Calculated properties

We ran PBEsol+DMFT on VSn₂SSe₅ [No. 156] and found that its Sommerfeld constant is 46.332 mJ/(mol K²).
When Si₀.₄₆₄B₀.₅₃₆:H glass (16 at.% H, mass density 1.946 g cm⁻³) is calculated with r²SCAN+rVV10 (remark: a learned potential made the glass), the vibrational entropy S_vib at 300 K is 1.48 k_B per atom and the phonon zero-point energy is 116 meV per atom.
When Ni₅Ag₃ [No. 65] is calculated with PBEsol+DMFT, the Sommerfeld constant is 116.64 mJ/(mol K²).
We ran DFT-r2SCAN on Rh₁₃Al₂ [No. 2] and found that its energy above hull (E_hull) is 53 meV per atom, its energy of cohesion is 5.45 eV per atom, its DOS(E_F) is 1.00 per eV per atom, its γ_band is 35.2 mJ/(mol K²) and its density is 11.24 g/cm³.
We ran DFT-r2SCAN on Ca₂MgZn₇ [No. 115] and found that its energy above hull (E_hull) is 53 meV per atom, its energy of cohesion is 1.84 eV per atom, its DOS(E_F) is 0.45 per eV per atom, its γ_band is 10.7 mJ/(mol K²) and its density is 4.83 g/cm³.
When ZrTiSbP [P-3m1] is calculated with DFT-r2SCAN, the energy above hull (E_hull) is 14 meV per atom, the energy of cohesion is 5.21 eV per atom, the DOS(E_F) is 0.30 per eV per atom, the γ_band is 2.88 mJ/(mol K²), the density is 6.16 g/cm³ and the ΔE_f with SOC is -1.139 eV per atom.
We ran DFT-r2SCAN on PdSn₃ with 12/24 substitution of Sn atoms by Al (remark: it fails the test of stability) and found that its relative volume of formation is 1.00 %, its formation enthalpy is -0.3481 eV/atom and its ΔE vs. competing phases is 0.1581 eV/atom.
We ran DFT-r2SCAN on glassy W-Zn (38 at.% Zn, balance W) (remark: a learned potential made the glass; some cells are partly ordered) and found that its vibrational entropy S_vib at 300 K is 4.41 k_B per atom and its phonon zero-point energy is 27.4 meV per atom.
We ran DFT-r2SCAN on CaLa₂F₈ [No. 12] and found that its molar heat capacity at constant volume at 50 K is 46 J/(mol K), its molar heat capacity at constant volume at 100 K is 125 J/(mol K), its molar heat capacity at constant volume at 200 K is 213 J/(mol K), its molar heat capacity at constant volume at 298 K is 243 J/(mol K), its molar heat capacity at constant volume at 600 K is 266 J/(mol K) and its molar heat capacity at constant volume at 1000 K is 272 J/(mol K).
When SrNi₄Si₄ [No. 137] is calculated with DFT-r2SCAN, the energy above hull (E_hull) is 66 meV per atom, the energy of cohesion is 4.82 eV per atom, the DOS(E_F) is 0.36 per eV per atom, the γ_band is 7.56 mJ/(mol K²) and the density is 5.70 g/cm³.
When NbIrSi [F-43m] is calculated with PET-OMAD-S (machine-learned potential), the minimum optical phonon frequency ω_min at the Γ point (imaginary modes negative) is 226.3 1/cm, the average linear thermal expansion coefficient at 300 K is 7.365 ppm/K, the thermodynamic Grüneisen parameter γ_th at 300 K is 1.869, the constant-pressure heat capacity at 300 K is 68.79 J/(mol K) and the entropy at 298.15 K is 84.69 J/(mol K).
When beta-cristobalite SiO₂ [No. 122] is calculated with DFT-r2SCAN, the average linear thermal expansion coefficient at 300 K is 9.634 ppm/K, the α_⊥c(300 K) is 15.36 ppm/K, the α_c at 300 K is -1.808 ppm/K, the thermodynamic Grüneisen parameter γ_th at 300 K is 0.407, the constant-pressure heat capacity at 300 K is 44.28 J/(mol K) and the entropy at 298.15 K is 40.59 J/(mol K). When SiO2 (P3121) is measured, the linear thermal expansion coefficient is 6.8 10⁻⁶/K (along c, 293 K). When SiO2 (amorphous, fused silica) is measured, the linear thermal expansion coefficient is 0.55 10⁻⁶/K (mean). When SiO2 (low quartz (α), P3121) is measured, the heat capacity is 44.39 J/(mol K) (298 K). When SiO2 (phase not stated) is measured, the standard entropy is 41.5 J/(mol K) (298 K). When SiO2 (quartz, P3121) is measured, the linear thermal expansion coefficient is 14 10⁻⁶/K (in the basal plane, 273 to 373 K). When SiO2 (α-quartz, P3121) is measured, the Grüneisen parameter is 0.668 (293 K, from measured expansion, bulk modulus and heat capacity).
When ErTiGe [No. 129] is calculated with PBEsol+DMFT, the Sommerfeld constant is 7.335 mJ/(mol K²).
We ran DFT-r2SCAN on double perovskite Sm₂MgIrO₆ and found that its molar heat capacity at constant volume at 50 K is 33 J/(mol K), its molar heat capacity at constant volume at 100 K is 81 J/(mol K), its molar heat capacity at constant volume at 200 K is 157 J/(mol K), its molar heat capacity at constant volume at 298 K is 196 J/(mol K), its molar heat capacity at constant volume at 600 K is 233 J/(mol K) and its molar heat capacity at constant volume at 1000 K is 243 J/(mol K).
We ran DFT-r2SCAN on SrGa₃(BO₃)₄ [No. 155] and found that its molar heat capacity at constant volume at 50 K is 38 J/(mol K), its molar heat capacity at constant volume at 100 K is 126 J/(mol K), its molar heat capacity at constant volume at 200 K is 250 J/(mol K), its molar heat capacity at constant volume at 298 K is 322 J/(mol K), its molar heat capacity at constant volume at 600 K is 426 J/(mol K) and its molar heat capacity at constant volume at 1000 K is 468 J/(mol K).
We ran PBEsol+DMFT on Ni₅GaSe₂ [No. 139] ((001) in-plane biaxial strain of -3%) and found that its Sommerfeld constant is 11.016 mJ/(mol K²).